Q: What does GGA-PBEsol give for Mg3Sc4Al (P4/mmm)?
A: The average volume per atom is 21.6 Å³/atom.

Task: estimate the r2SCAN meta-GGA result for SrAu5 (F-43m).
Answer: average volume per atom 20.5 Å³/atom
As measured, SrAu5 (P6/mmm) has a volume of 21.10 Å³/atom (diffraction).

Task: estimate the HSE06 hybrid DFT result for BaMg$_2$O$_3$ (Immm).
Answer: average volume per atom 13.2 Å³/atom

Q: What does GGA-PBEsol give for Sr$_2$AlNbO$_6$ (strontium aluminum niobate) (Fm$\bar{3}$m) (uniaxial strain ∥ [111]: +4.5%)?
A: The average volume per atom is 12.0 Å³/atom.

Q: What does r2SCAN+rVV10 give for TaSe$_2$ (tantalum diselenide) (C2/m)?
A: The average volume per atom is 22.1 Å³/atom.
Experiment gives TaSe2 (P63/mmc) a volume of 21.67 Å³/atom (diffraction).

Task: estimate the r2SCAN+D3(BJ)-ATM result for CaTiSnO5 (C2/c).
Answer: average volume per atom 13.1 Å³/atom

Q: What does r2SCAN+rVV10 give for CsLiBeCl$_4$ (P2$_1$/m)?
A: The average volume per atom is 24.2 Å³/atom.

Q: What does r2SCAN meta-GGA give for a randomly mixed alloy of In$_{0.938}$Rh$_{0.062}$N (P6$_3$mc)?
A: The average volume per atom is 15.5 Å³/atom.